Computed values

Formula & Space group & Case & Theory & V/N [Å³/atom] & experimental value \\
\hline
hexagonal lutetium orthoaluminate & P6$_3$/mmc, hexagonal & - & r2SCAN & 11.3 & - \\
MgRu3Si2 & P4/mmm & - & r2SCAN & 13.2 & - \\
36H-carborundum & P3m1, trigonal & -2.25% biaxial strain in the (0001) plane & r²SCAN+D3(BJ) & 9.8 & unstrained SiC (P3m1): volume 10.33 Å³/atom (diffraction) \\
RuAl & P4/mmm & - & r2SCAN & 13.3 & RuAl (Pm-3m): volume 13.39 Å³/atom (diffraction) \\
monoclinic Ni$_4$Au$_5$ & C2/m, monoclinic & spins alternating (010) planes & PBEsol & 14.1 & - \\
Zn2SnSiAs4 & I-42m & - & HISS & 23.0 & - \\
SrRu2P2 & I4/mmm & - & r2SCAN & 18.4 & - \\
Sr2Rh2Br & P63/mmc & - & r²SCAN+rVV10 & 27.3 & - \\
MgZrCo2 & Fm-3m & - & EAM (force field) & 16.0 & - \\
hexagonal MoZnN$_2$ & P6$_3$/mmc, hexagonal & - & r2SCAN & 9.8 & - \\
C12H16BN6NaS3 & P-1 & - & r²SCAN+rVV10 & 10.6 & - \\
tetragonal Zn$_3$AuRh$_2$ & P4/mmm, tetragonal & - & r2SCAN & 14.0 & - \\
trigonal HfLi$_2$Br$_6$ & P-31c, trigonal & - & r²SCAN+rVV10 & 26.4 & - \\
monoclinic chromium heminitride & P2/c, monoclinic & - & r2SCAN & 10.7 & Cr2N (P-31m): volume 9.97 Å³/atom (diffraction) \\
InBSb2 & P3m1 & - & MS-B86bl & 26.0 & - \\
hexagonal NiYGe & P6$_3$/mmc, hexagonal & - & r2SCAN & 18.3 & - \\
cubic Si$_{28}$B$_4$C$_{31}$ & P-43m, cubic & - & r2SCAN & 10.2 & - \\
monoclinic CdMgS$_2$ & Cm, monoclinic & - & r2SCAN & 23.9 & - \\
Be12BC7 & R-3 & - & r2SCAN & 6.8 & - \\
Zr4PtSi & P4/mcc & - & r2SCAN & 19.9 & - \\
hexagonal InPdTb & P-62m, hexagonal & - & r²SCAN+rVV10 & 21.4 & - \\
orthorhombic CuNiLa$_2$Ge$_4$ & Amm2, orthorhombic & - & r2SCAN & 19.7 & - \\
Ruddlesden-Popper RuBa$_2$O$_4$ & - & - & r2SCAN & 15.3 & - \\
rhombohedral TiMn$_2$ZnO$_6$ & R3, rhombohedral & - & r2SCAN & 10.2 & - \\